formula & symmetry & case & experiment & functional & remark & result \\
\hline
orthorhombic sodium metaborate & Pnma & - & NaBO2 (R-3c): volume 11.08 Å³/atom (diffraction) & r²SCAN & - & average volume per atom 11.3 A^3/atom \\
rhombohedral thallium lead iodide & R$\bar{3}$ & - & TlPbI3 (Cmcm): optical gap 2.17 eV (at an unstated temperature, by optical absorption, on a single crystal) & HSE06 & - & computed bandgap energy 2.99 eV \\
triclinic Pt$_{2}$Xe$_{3}$F$_{14}$ & P1 & - & - & r²SCAN+D4 & - & heat of formation -1.05 eV atom⁻¹ \\
tetragonal CaSmNiO$_{4}$ & I4mm & - & - & r²SCAN & 4f moments left out; the magnetic order is undecided & max. atomic moment 0.95 μB; J$_{s}$ 0.14 T; absolute spin polarisation at the Fermi level 100 %; FM stabilisation energy against the most favourable competing order -2 meV per magnetic atom \\
cubic MgPtIn$_{2}$ & Fm$\bar{3}$m & - & - & r²SCAN & - & mass per unit volume 9.70 g cm⁻³; cohesive energy E$_{c}$ 3.29 eV atom⁻¹; total DOS at the Fermi energy 0.53 per eV per atom \\
rhombohedral barium carbonate & R3m & uniaxially strained by +1.5% along [0001] & - & HSE06@PBE & - & computed smallest direct gap 6.605 eV \\
monoclinic sodium orthovanadate & P2$_{1}$ & - & Na3VO4 (cubic): density 2.722 g/cm³ & r²SCAN & - & mass per unit volume 2.79 g cm⁻³; cohesive energy E$_{c}$ 4.74 eV atom⁻¹ \\
orthorhombic EuRh$_{3}$B$_{2}$H$_{2}$ & Cmmm & - & - & r²SCAN & - & shear modulus G 75 GPa; elastic modulus 199 GPa \\
trigonal ordered Sc$_{0.5}$Al$_{0.5}$N & P3m1 & (0001) plane strained biaxially by -4.5% & - & PBEsol & - & longitudinal wave speed c$_{L}$ in a polycrystal 8.780 km/s; v$_{t}$ (polycrystal) 3.999 km/s; Debye temperature (elastic) 590.3 K \\
fluorite-type purple plague & - & - & volume 18.00 Å³/atom (diffraction) & WC & - & average volume per atom 18.2 A^3/atom \\
cubic cadmium sulfide & F$\bar{4}$3m & - & band gap 2.4 eV (sphalerite) & GW (G0W0 from PBE) & - & computed smallest direct gap 1.943 eV \\
tetragonal WIr$_{4}$Cu$_{5}$ & P4/mmm & - & - & PBE & - & net magnetization 0.00 μ_B/atom \\